Laboratory data

In the laboratory, DyRh2Si2 (I4/mmm, Z = 2) shows a unit cell volume of 160.1 Å³.
In the laboratory, NdNiC2 (orthorhombic CeNiC2-type, Amm2, 8 atoms per cell, 300 K, Amm2 setting, powder XRD) shows a unit cell volume of 105.2 Å³.
According to lab measurements, H2C3Br (P212121, 96 atoms per cell, 100 K, diffraction) has a unit cell volume of 1345 Å³.
According to lab measurements, LiMn2O4 (spinel, Fd-3m, Z = 8) has a unit cell volume of 559.9 Å³.
According to lab measurements, Cs2AgF4 (K2NiF4 type, I4/mmm, Z = 2) has a unit cell volume of 297.8 Å³.
According to lab measurements, ZrO2 (cubic, Fm-3m, 12 atoms per cell) has a unit cell volume of 134.5 Å³.
According to lab measurements, PbMoO4 (wulfenite, I41/a, 24 atoms per cell) has a unit cell volume of 357.7 Å³.
In the laboratory, AgNO3 (calcite type (NaNO3 structure), hexagonal cell, R-3c, hexagonal axes, Z = 6, 483 K) shows a unit cell volume of 394.5 Å³.
According to lab measurements, K2WO4 (C2/m, 28 atoms per cell, diffraction) has a unit cell volume of 514.1 Å³.
According to lab measurements, GdFe4Al8 (ThMn12 type, I4/mmm, Z = 2, X-ray diffraction) has a unit cell volume of 383.6 Å³.
According to lab measurements, Fe (δ, bcc, Im-3m, 2 atoms per cell, high-temperature phase, above 1403 C) has a unit cell volume of 25.41 Å³.
In the laboratory, Fe2Ti (MgZn2 type (C14), P63/mmc, Z = 4, 37 at.% Ti) shows a unit cell volume of 157.3 Å³.